First-principles data

BaSrCr2O4 (space group P4/mmm) was studied in DFT-r2SCAN, where its volume equals 14.5 Å³ per atom. Pt (space group Fm-3m) (at 3 GPa) was studied in GFN1-xTB (tight binding), where its volume equals 17.0 Å³ per atom. As measured, Pt (Fm-3m) at ambient pressure has a volume of 15.08 Å³/atom (diffraction). YMg2Pd3 (space group P-3m1, No. 164) was studied in DFT-r2SCAN, where its volume equals 17.9 Å³ per atom. AgCuAl (space group P3m1, No. 156) was studied in EAM (force field), where its volume equals 15.4 Å³ per atom. Within DFT-r2SCAN, Na2Ba2TeF4 (space group Cmmm) is found to have a volume of 20.9 Å³ per atom. Within DFT-PBEsol, B1 yttrium mononitride is found to have a volume of 14.3 Å³ per atom. As measured, YN (Fm-3m) has a volume of 14.65 Å³/atom (diffraction). Within DFT-r2SCAN, RbGeSiH (space group Pmn21) is found to have a volume of 22.8 Å³ per atom. Within DFT-r2SCAN, VCoNi2 (space group I4/mmm, No. 139) is found to have a volume of 11.0 Å³ per atom. tetragonal potassium azide was studied in DFT-HSE06, where its volume equals 17.0 Å³ per atom. Measurements on it find a volume of 16.62 Å³/atom (diffraction). Within DFT-r2SCAN, InPbBi2 (space group P-6m2, No. 187) is found to have a volume of 34.3 Å³ per atom. Within rev-vdW-DF2, HfClF3 (space group P2_1/m, No. 11) is found to have a volume of 17.2 Å³ per atom. CsPr2Ag3Te5 (space group Cmcm, No. 63) was studied in r²SCAN+rVV10, where its volume equals 32.2 Å³ per atom. In experiments on it, the volume is 32.10 Å³/atom (293 K, diffraction). Within r²SCAN+rVV10, ZrSeS (space group P3m1, No. 156) is found to have a volume of 24.2 Å³ per atom. YZn12 (space group I4/mmm) was studied in r²SCAN+rVV10, where its volume equals 14.9 Å³ per atom. Experiment gives YZn12 (I4/mmm) a volume of 15.73 Å³/atom (diffraction). TlHgSbTe3 (space group Cc, No. 9) was studied in r²SCAN+rVV10, where its volume equals 32.6 Å³ per atom. Within DFT-r2SCAN, Ca2Gd3Pt2Sb (space group I-42m, No. 121) is found to have a volume of 26.8 Å³ per atom.